Computed values

| formula | symmetry | case | functional | remark | result | experiment |
|---|---|---|---|---|---|---|
| NaAgCuF6 | P42nm | - | r2SCAN+U | - | V_zz(Cu) -2.19 ×10²¹ V/m²; EFG asymmetry parameter η at the Cu site 0.59; modulus of the copper nuclear quadrupole coupling e²Qq/h 11.6 MHz; max. NQR freq. (Cu) 6.15 MHz | - |
| KIBr | C2/m | - | r2SCAN+rVV10 | - | modulus of the iodine nuclear quadrupole coupling e²Qq/h 2050 MHz; max. NQR freq. (I) 615 MHz; V_zz(Br) 11.6 ×10²¹ V/m²; EFG asymmetry parameter η at the Br site 0.05; modulus of the bromine nuclear quadrupole coupling e²Qq/h 86.9 MHz; max. NQR freq. (Br) 43.5 MHz | - |
| zinc indium selenide | R3m | - | r2SCAN + SOC | - | valence-band spin splitting 0.00 meV; conduction-electron spin splitting 0.00 meV | - |
| Ni2IrZn | Cmmm | - | r2SCAN | - | lightness (L*) 83; CIELAB red-green coordinate a* 1; CIELAB b* 5; C* 5 | - |
| MnP-type WP | Pnma | - | PBEsol | - | V/N 14 Å³/atom | volume 14.39 Å³/atom (diffraction) |
| Ga2SbAs | I-42d | - | r2SCAN | - | optical dielectric constant calculated with r2SCAN 13.50 | - |
| NaVO2 | C2/m | - | r2SCAN+U | - | splitting between the top valence band and the next same-spin band 0.29 eV | - |
| Ba2GeP4 | I-42d | temperature: 300 | r2SCAN | - | κ_ph ∥ c (300 K, BTE, r2SCAN) 1.44 W/(m·K) | - |
| Ti3TaMn4 | Fmmm | - | SevenNet-0 (machine-learned potential) | - | ΔH_f -0.3 eV/atom | - |
| zinc diarsenide | I4122 | - | r2SCAN | - | smallest arsenic–arsenic separation d_min 2.43 Å; minimum zinc–arsenic bond distance d_min 2.55 Å | - |
| Rb2TlFeCl6 | R-3m | - | r2SCAN+U+rVV10 | - | theoretical band gap 1.8 eV | - |
| BaLaAs2S6 | P21/c | - | HSE06 | - | theoretical band gap 2.4 eV | - |
| CsAuTe | Pmma | - | r2SCAN+rVV10 | - | DOS effective mass m_d* of the conduction band 0.46 mₑ; 300 K effective density of conduction-band states N_C 7.9e+18 cm⁻³; energy separation between the two lowest conduction bands 0.56 eV; effective mass (holes) 0.76 mₑ; density of states effective mass of holes 0.73 mₑ; effective density of states for holes at T = 300 K 1.6e+19 cm⁻³ | - |
| Ag2CdSiTe4 | I-42m | - | r2SCAN+rVV10 | - | Te c-axis RMS displacement at 298 K 0.133 Å; u_rms of Te perpendicular to c at 298 K 0.142 Å | - |
| TiFeRuSi | F-43m | gallium dopant on a silicon site (GaSi), growth conditions giving the lowest defect formation energy | r2SCAN with HSE06 band edges | - | formation energy with the Fermi level at midgap -0.30 eV | - |
| BaGaBi | P3m1 | - | SevenNet-0+D3(BJ) (machine-learned potential) | doubtful: it relaxed to a cell whose proportions differ from the given one's by over 8% | V/N 33 Å³/atom | - |